Computed values

NiUSb (P6$_{3}$/mmc) was studied in MACE-MPA-0 (machine-learned potential), where its compression modulus equals 106 GPa.

Within r2SCAN+rVV10, Bi$_{3}$SnAs$_{6}$ (R3m) is found to have a compression modulus of 44 GPa.

Sb2S3 (P-1) was studied in r2SCAN+rVV10, where its compression modulus equals 15 GPa. Measurements on Sb2S3 (Pnma) find a bulk modulus of 26.9 GPa (pressure-volume equation of state).

Within r2SCAN, CrMoY$_{2}$Si$_{2}$C (Cm) is found to have a compression modulus of 125 GPa.

PbAgSm (P6$_{3}$mc) was studied in r2SCAN, where its compression modulus equals 70 GPa.

Within r2SCAN, Ga$_{8}$Co$_{2}$Mn (Cmmm) is found to have a compression modulus of 91 GPa.

Within r2SCAN, MoMnAs (F-43m) is found to have a compression modulus of 219 GPa.

Mo$_{2}$S$_{3}$ (P2$_{1}$/m) was studied in r2SCAN, where its compression modulus equals 105 GPa.

γ-BiB3O6 (P21/c) was studied in r2SCAN, where its compression modulus equals 145 GPa. Experiment gives BiB3O6 (C2) a bulk modulus of 38 GPa (high-pressure powder XRD).

Within r2SCAN, Ni$_{2}$LaSi (Cmcm) is found to have a compression modulus of 112 GPa.

CaB6 (Pm-3m) was studied in MS2, where its compression modulus equals 158 GPa. As measured, CaB6 (Pm-3m) has a bulk modulus of 170 GPa (powder, synchrotron XRD in a diamond anvil cell at room temperature).

Co$_{3}$YGeB (P6/mmm) was studied in r2SCAN, where its compression modulus equals 181 GPa.

Within PET-OMat-S (machine-learned potential), ZnHg$_{2}$MgS$_{4}$ (R3m) is found to have a compression modulus of 55 GPa.

Within r2SCAN, Nb$_{14}$Ba$_{13}$O$_{42}$ (P$\bar{1}$) is found to have a compression modulus of 187 GPa.

Al$_{2}$B$_{2}$P$_{3}$N (P3m1) was studied in PET-OMAD-S (machine-learned potential), where its compression modulus equals 133 GPa.

TaHf$_{3}$B$_{4}$ (Pm) was studied in r2SCAN, where its compression modulus equals 223 GPa.

Zn$_{2}$Sr$_{3}$Ba (P4mm) was studied in PBEsol, where its compression modulus equals 19 GPa.

Within r2SCAN, La2NiGa (P21/m) is found to have a compression modulus of 57 GPa.

Within r2SCAN, GaZn$_{2}$Pt (P6$_{3}$/mmc) is found to have a compression modulus of 134 GPa.

Within r2SCAN+rVV10, Gd$_{5}$S$_{7}$ (C2/m) is found to have a compression modulus of 81 GPa.

Fe$_{3}$Ti$_{2}$Sc (P4/mmm) was studied in r2SCAN, where its compression modulus equals 90 GPa.

Al$_{5}$Pt$_{2}$Ta (I4/mmm) (in the TaNi$_{2}$Al$_{5}$ lattice) was studied in MACE-MPA-0 (machine-learned potential), where its compression modulus equals 267 GPa.

ZnHg$_{2}$Cd$_{3}$Se$_{6}$ (P3m1) was studied in Stillinger-Weber (force field), where its compression modulus equals 55 GPa.

Tl2BeGeTe4 (I-42m) was studied in r2SCAN+rVV10, where its compression modulus equals 30 GPa.

Ir$_{6}$TiMg$_{5}$ (Immm) was studied in r2SCAN, where its compression modulus equals 171 GPa.

Within PBE+U, Reuss's bound, as under hydrostatic pressure, 2H-MoSe$_{2}$ is found to have a compression modulus of 2 GPa. Measurements on it find a bulk modulus of 45.7 GPa.

Rh$_{3}$P$_{3}$I$_{5}$F (P31m) was studied in PET-MAD-S 1.6+D3(BJ) (machine-learned potential), where its compression modulus equals 38 GPa.

Zn$_{5}$Pt$_{6}$Zr (Cmmm) was studied in r2SCAN, where its compression modulus equals 194 GPa.

Within PET-OMat-S (machine-learned potential), V$_{2}$NbP (Cmcm) is found to have a compression modulus of 193 GPa.

Within r2SCAN, AlAgO$_{2}$ (I$\bar{4}$2d) is found to have a compression modulus of 127 GPa.

ReTl$_{2}$Cl$_{6}$ (Fm$\bar{3}$m) was studied in r2SCAN+rVV10, where its compression modulus equals 24 GPa.

ZnMnAl4Se8 (C2) was studied in r2SCAN, where its compression modulus equals 42 GPa.